First-principles data

GGA-PBEsol run on Pb3SSe2 (space group P-3m1), under biaxial strain of -1.5% in the (0001) plane (remark: without LO-TO splitting) finished: ω_max(Γ) = 205 cm⁻¹
SOGGA run on InGa2BSb3P (space group Cm), under biaxial strain of +2% in the (010) plane (remark: without LO-TO splitting) finished: ω_max(Γ) = 581 cm⁻¹
GGA-PBEsol run on Ga2Te5 (space group I4/m), +2.25% strain along the [100] axis, no transverse cell relaxation (remark: without LO-TO splitting) finished: ω_max(Γ) = 230 cm⁻¹
SevenNet-0 (machine-learned potential) run on W2GaC (space group P6_3/mmc) (remark: without LO-TO splitting) finished: ω_max(Γ) = 613 cm⁻¹
r²SCAN run on AuScO2 (space group R-3m) (remark: without LO-TO splitting) finished: ω_max(Γ) = 667 cm⁻¹
GGA-PBEsol run on Ba2IrNiO6 (space group Fm-3m) (remark: doubtful; without LO-TO splitting) finished: ω_max(Γ) = 683 cm⁻¹
GGA-PBEsol run on MgPd5 (space group Cmmm), under an applied pressure of 1.5 GPa (remark: without LO-TO splitting) finished: ω_max(Γ) = 277 cm⁻¹
r²SCAN run on cubic Ti3Sb (remark: without LO-TO splitting) finished: ω_max(Γ) = 275 cm⁻¹
r²SCAN run on Ge2P2S6 (space group P2_1/c) (remark: without LO-TO splitting) finished: ω_max(Γ) = 587 cm⁻¹
r²SCAN run on Ca4Al6O12S (space group I-43m) (remark: without LO-TO splitting) finished: ω_max(Γ) = 894 cm⁻¹
GGA-PBEsol run on Cd4SnSe2Te3 (space group R3m), keeping the Pb4SnSe2Te3 lattice (remark: without LO-TO splitting) finished: ω_max(Γ) = 147 cm⁻¹
HSE run on Sr2Bi2O7 (space group Imma) (remark: without LO-TO splitting) finished: ω_max(Γ) = 714 cm⁻¹
PET-OMat-S (machine-learned potential) run on MgGdPtGe2 (space group I-4m2) (remark: without LO-TO splitting) finished: ω_max(Γ) = 297 cm⁻¹
r²SCAN run on beta′-MoO3 (space group P21/c) (remark: without LO-TO splitting) finished: ω_max(Γ) = 1029 cm⁻¹ [lab value: MoO3 (Pnma): highest zone-centre phonon 996 cm⁻¹ (298 K, b_u Mo-O1 stretch, infrared spectroscopy)]
r²SCAN run on Li2AgBiS4 (space group I-42m) (remark: without LO-TO splitting) finished: ω_max(Γ) = 386 cm⁻¹
PET-OMat-S (machine-learned potential) run on BeSiAs2 (space group Amm2) (remark: without LO-TO splitting) finished: ω_max(Γ) = 579 cm⁻¹
r²SCAN run on Ni6SbAs (space group Cmmm) (remark: without LO-TO splitting) finished: ω_max(Γ) = 281 cm⁻¹
GGA-PBEsol run on spinel Ge3N4, +2% strain along the [001] axis, no transverse cell relaxation (remark: without LO-TO splitting) finished: ω_max(Γ) = 800 cm⁻¹ [lab value: unstrained Ge3N4 (Fd-3m): highest zone-centre phonon 856 cm⁻¹ (powder, Raman spectroscopy)]
PET-OMAD-S (machine-learned potential) run on ZrNbRe2 (space group P4/mmm), +2.25% shear, axes [100] and [001] (remark: without LO-TO splitting) finished: ω_max(Γ) = 265 cm⁻¹
GGA-PBEsol run on GaBP2 (space group P3m1), +3% biaxial strain in the (0001) plane (remark: without LO-TO splitting) finished: ω_max(Γ) = 723 cm⁻¹
r²SCAN run on AcRhH6 (space group R-3m), under biaxial strain of -3% in the (0001) plane (remark: without LO-TO splitting) finished: ω_max(Γ) = 2020 cm⁻¹
r2SCAN+rVV10 run on Ag2CdSiTe3Se (space group Cm) (remark: without LO-TO splitting) finished: ω_max(Γ) = 380 cm⁻¹
r²SCAN run on Ge3Si7 (space group Imm2), -0.5% uniaxial strain along [010] (remark: without LO-TO splitting) finished: ω_max(Γ) = 504 cm⁻¹ [lab value: Ge3Si7 (alloy, Fd-3m): highest zone-centre phonon 499 cm⁻¹ (film, Raman)]
r²SCAN run on FeGeOTe (space group P2_12_12_1) (remark: has imaginary modes; without LO-TO splitting) finished: ω_max(Γ) = 610 cm⁻¹
SG4 run on Ca3AlN3 (space group P4/mmm) (remark: without LO-TO splitting) finished: ω_max(Γ) = 947 cm⁻¹
PET-OMat-S (machine-learned potential) run on FeTeSe (space group P2/m) (remark: without LO-TO splitting) finished: ω_max(Γ) = 288 cm⁻¹
r²SCAN run on Na2PbP2O7 (space group P-1) (remark: without LO-TO splitting) finished: ω_max(Γ) = 1168 cm⁻¹
HSE run on layered perovskite Sr2TiO4 (remark: without LO-TO splitting) finished: ω_max(Γ) = 575 cm⁻¹ [lab value: highest zone-centre phonon 578 cm⁻¹ (powder, Raman)]
r²SCAN run on NaScO2 (space group I-42d) (remark: without LO-TO splitting) finished: ω_max(Γ) = 683 cm⁻¹
GGA-PBEsol run on NiAu5 (space group Cmmm) (remark: without LO-TO splitting) finished: ω_max(Γ) = 168 cm⁻¹
rVV10 run on BiSeCl (space group P6_3mc) (remark: without LO-TO splitting) finished: ω_max(Γ) = 204 cm⁻¹
PET-OMat-S (machine-learned potential) run on PtNiSi (space group P4/nmm) (remark: without LO-TO splitting) finished: ω_max(Γ) = 454 cm⁻¹